Simulation summary

## Li7CmO6 (P1)
r2SCAN results
hole mass (at 11° from [1−11]): 0.97 m_e
hole mass (at 9° from [10−1]): 6.0 m_e
hole mass (at 12° from b): 13 m_e

## Ba3GeS5 (Pnma, No. 62)
r2SCAN+rVV10 results
shear modulus: 22.6 GPa
Young's modulus: 58.0 GPa
Poisson ratio: 0.28
density: 4.34 g/cm³
hydrostatic bulk modulus: 43.5 GPa
universal anisotropy index: 0.14
experiment: density = 4.329 g/cm³ (orthorhombic, single crystal, calculated from lattice parameters, X-ray)

## Al4NiRu3 (Pmmm, No. 47)
r2SCAN results
formation energy: -0.76 eV per atom

## CrMoN (P4/nmm, No. 129), in the NbCrN lattice
PBEsol+DMFT results
largest lasting moment of a d shell in the paramagnet: 0.231 μB
largest instantaneous moment of a d shell: 1.969 μB
mass enhancement of the quasiparticles: 1.270

## (10-10)-oriented BMn6Si2 surface (P-62m, No. 189)
r2SCAN results
surface energy: 2.10 J/m²

## AlInLaSn (Pmmm, No. 47)
PBEsol results
lowest optical phonon at the zone centre (negative if imaginary): 57.99 cm⁻¹
electron-phonon coupling constant λ: 0.571
electrons' mean free path at 300 K: 7.500 nm

## CdCrF6Rb (Imma, No. 74)
r2SCAN+U results
nearest neighbours (Cr–F): 1.90 Å
nearest neighbours (Cd–F): 2.15 Å
nearest neighbours (Rb–F): 2.94 Å

## InSeTe2Y4 (P2/m, No. 10)
r2SCAN+rVV10 results
electrons per atom (filled shells, Y 4d): 2.1
band centre from the Fermi level (filled shells, Y 4d): -2.93 eV
electrons per atom (filled shells, In 5s): 1.2
band centre from the Fermi level (filled shells, In 5s): -5.68 eV
electrons per atom (filled shells, In 5p): 2.6
band centre from the Fermi level (filled shells, In 5p): -1.36 eV

## Mg2CdZn2Se5 (I-4m2)
DD-PBE0 results
computed widest gap near the Fermi level: 2.623 eV
computed gap between filled and empty levels: 2.623 eV

## PbFeGe3O7(OH)2·H2O (P21/m)
r2SCAN+U results
bulk modulus: 103 GPa

## MnRh6Zn5 (Cmmm, No. 65)
r2SCAN results
net magnetic moment: 0.00 μB per atom

## Cl8Mn3V (R-3m, No. 166)
r2SCAN+U+rVV10 results
mean Bader basin volume (Mn): 11.1 Å³
mean Bader basin volume (V): 11.3 Å³
mean Bader basin volume (Cl): 28.1 Å³

## Nd3Te4 (I-43d, No. 220)
r2SCAN+rVV10 results
rms displacement along one axis at 298 K (Nd): 0.118 Å
rms displacement along one axis at 298 K (Te): 0.101 Å

## NbPt4 (Imma, No. 74)
r2SCAN results
colour CIELAB (L*): 83
colour CIELAB (a*): 0.00
colour CIELAB (b*): -1
colour CIELAB (C*): 1

## Cu2MgY2 (C2/c, No. 15)
r2SCAN results
interband ε2 (3 eV): 5.6
interband ε2 (5 eV): 4.2

## HfNbO6Y (P-31c, No. 163)
r2SCAN results
static dielectric constant: 27.9

## Ag(001) on HfO2(110) (polar orthorhombic hafnia structure)
r2SCAN+rVV10 results
spacing: 2.27 Å

## fluorite-type Cl2Sr
rVV10 results
volume: 28.3 Å³ per atom
experiment: volume = 28.23 Å³/atom (diffraction)

## Cu2IrTi (P4/mmm, No. 123)
r2SCAN results
resistivity from phonons at 300 K (in the basal plane): 25.36 μΩ cm
resistivity from phonons at 300 K (along c): 69.58 μΩ cm
electron-phonon coupling constant λ: 0.453
electrons' mean free path at 300 K: 3.785 nm

## IrLaSn5 (P4/mmm, No. 123), iridium-193 Mössbauer spectra
r2SCAN results
isomer shift against Ir metal (Ir): -0.93 mm/s

## Co3HfSc2 (P4/mmm, No. 123)
r2SCAN results
log moment slope with log volume: 1.85
hydrostatic bulk modulus: 118 GPa

## amorphous Zr89Ti11 oxide
r2SCAN+rVV10 results
remark: a learned potential made the glass
electronic dielectric constant: 4.86
static dielectric constant: 26.1

## Ba3O13Si2Sn3 (P-62m, No. 189)
r2SCAN results
net magnetic moment: 0.00 μB per atom

## FeNi3 (Imm2)
r2SCAN results
interband ε2 (0.5 eV): 45
interband ε2 (0.75 eV): 33
interband ε2 (1 eV): 31
interband ε2 (1.25 eV): 29
interband ε2 (1.5 eV): 32
interband ε2 (2 eV): 25